Simulation summary

| crystal | space group | case | functional | remark | result | measured |
|---|---|---|---|---|---|---|
| beryllium-doped diamond (C) with [Be] = 10^19.3 cm⁻³ grown at 1700 °C | - | - | VASP (PBEsol) | - | acceptor ionization energy 0.874 eV | - |
| zinc-blende AlSb | - | - | r2SCANh | - | computed bandgap energy 1.9 eV | band gap 1.58 eV (sphalerite, 300 K, indirect) |
| Ti$_{2}$AlN MAX phase | - | biaxially strained by -3% in the (0001) plane | r2SCAN meta-GGA | - | mean density of states in a window of roughly ±0.2 eV centred on E$_{F}$ 0.435 states/eV per atom; strain energy 28.59 meV per atom; average in-plane normal stress (+ tensile, − compressive) -12.31 GPa | - |
| Rb$_{3}$(SO$_{4}$)F | P$\bar{4}$3m | - | r2SCAN meta-GGA | - | shear modulus G 15 GPa; E-modulus 40 GPa | - |
| Pt$_{2}$Si | I4/mmm | +3% biaxial strain in (001), no Poisson relaxation | PW91 | - | mean density of states in a window of roughly ±0.2 eV centred on E$_{F}$ 0.355 states/eV per atom; average Fermi velocity 7.805 10⁵ m/s | - |
| Li$_{4}$MgP$_{2}$ | R$\bar{3}$m | - | r2SCAN meta-GGA | - | ΔH$_{f}$ -0.8 eV atom⁻¹ | - |
| Ba$_{2}$CuMoO$_{6}$ | I4/mmm | neutral $\mathrm{Vac_{O}}$, at the O-rich extreme | r2SCAN+U | - | formation enthalpy 3.0 eV | - |
| ScIrH | Pmma | - | r2SCAN meta-GGA | - | density ρ 10.99 g/cm3; DOS at the Fermi level 0.28 per eV per atom | - |
| rhombohedral CdSnO$_{3}$ | - | - | DD-RSH-CAM with spin-orbit coupling | - | offset of the lowest direct gap above the band gap calculated with DD-RSH-CAM 0.05 eV | - |
| LiVMoO$_{6}$ | Immm | - | DFT (PBE) | - | computed minimum direct band gap 2.84 eV | - |
| Li$_{3}$FeZrN$_{3}$ | R3m | - | r2SCAN meta-GGA | - | maximum atomic magnetic moment μ$_{max}$ 2.84 μB; magnetisation μ$_{0M}$ 0.00 T; magnitude of the spin polarisation P at the Fermi energy 0.0 %; energetic preference for ferromagnetism over the lowest-lying alternative ordering -184 meV per magnetic atom | - |
| SnS$_{2}$ | - | two-dimensional crystal, 2L, parallel, top-layer S over bottom-layer Sn | PET-OMAD-S+D3(BJ) (machine-learned potential) | - | interlayer binding energy E$_{b}$ of the two sheets 0.470 J/m² | - |
| Ag3BO3 | R-3c | - | r2SCAN+rVV10 | - | B$_{0}$ 91 GPa | - |
| hexagonal VB$_{2}$ | - | - | DFT (PBEsol) | - | Debye temperature Θ$_{D}$ from the average sound velocity 1164 K | Debye temperature 810 K (calorimetric, low temperature, acoustic modes only convention, low-temperature heat capacity) |
| (100) Hf$_{3}$TiNb$_{2}$N$_{6}$ surface | C2/m | 20.0 Å slab | DFT (PBE) | - | specific surface energy 1.3 J/m² | - |
| Na2Ca(CO3)2 | P1 | - | r2SCAN meta-GGA | - | electronic dielectric constant 2.41; frequency of the lowest-lying optical mode 64 cm-1; maximum phonon frequency ω$_{max}$ at Γ (with NAC) 1588 cm-1; Pekar factor 1/ε$_{∞}$ − 1/ε_0 0.287 | - |
| Co2NiSn6 | P-3m1 | - | PET-OMat-S (machine-learned potential) | without LO-TO splitting | highest optical phonon frequency at Γ 195 cm-1 | - |
| WOs8Pd | Amm2 | - | DFT (PBE) | - | cell volume per atom 14 Å³/atom | - |
| PdCl$_{2}$ | C2/m | - | HSE06 with spin-orbit coupling | - | computed bandgap energy 2.2 eV | - |
| K₂AuNbO₄ | Amm2 | - | r2SCAN meta-GGA | without LO-TO splitting | highest optical phonon frequency at Γ 823 cm-1 | - |
| PtAuSn$_{2}$ | P$\bar{3}$m1 | - | r2SCAN meta-GGA | - | ΔH$_{f}$ -0.4 eV atom⁻¹ | - |
| AgCSO$_{3}$F$_{3}$ | R3 | - | r2SCAN meta-GGA | - | ΔH$_{f}$ -1.3 eV atom⁻¹ | - |
| Mg3Au | P63/mmc | - | r2SCAN meta-GGA | - | cell volume per atom 20 Å³/atom | volume 19.72 Å³/atom (diffraction) |
| YAlN2 | P4/nmm | - | DFT (PBEsol) | - | ΔH$_{f}$ -1.4 eV atom⁻¹ | - |
| (001) Au$_{3}$Bi surface | Pmmn | 12.3 Å slab | DFT (PBE) | - | specific surface energy 0.3 J/m² | - |
| Ca3GeN | Pm-3m | - | r2SCAN meta-GGA | - | cell volume per atom 22 Å³/atom | volume 21.53 Å³/atom (diffraction) |
| K3Cu4S4 | C2/m | - | r2SCAN+rVV10 | - | cell volume per atom 21 Å³/atom | - |
| hcp Na | - | - | PET-OMAD-S (machine-learned potential) | - | Voigt–Reuss–Hill shear modulus 2.74 GPa; modulus of elasticity (Hill average) 7.39 GPa; energy relative to bcc -1.00 meV per atom; ν$_{H}$ 0.347; longitudinal wave speed c$_{L}$ in a polycrystal 3.341 km/s; polycrystalline shear wave velocity 1.618 km/s | Na (Im-3m): shear modulus 2.53 GPa, longitudinal speed of sound 3310 m/s (293 K), transverse speed of sound 1620 m/s; Na (bcc, Im-3m): Young's modulus 6.8 GPa (298 K), Poisson's ratio 0.342 |
| half-Heusler ScPdSb | - | under 3 GPa | PET-OMAD-S (machine-learned potential) | - | average κ$_{L}$ at 300 K 14.75 W/m-K; average lattice thermal conductivity of the isotopically pure crystal at 300 K 15.06 W/m-K | - |
| zinc-blende AlAs | - | under 0.5 GPa | DFT (PBEsol) | - | electron effective mass m* 0.31 mₑ | AlAs (F-43m) at ambient pressure: electron mass 0.34 m_e (300 K, density-of-states, per valley) |
| InGaN2 | R3m | +1.2% uniaxial strain along [0001] | DFT-LDA | - | cell volume per atom 13 Å³/atom | - |
| WSSe | Cm | two-dimensional crystal, 1-layer-thick film | DFT-LDA | - | cleavage energy 0.3 J/m² | - |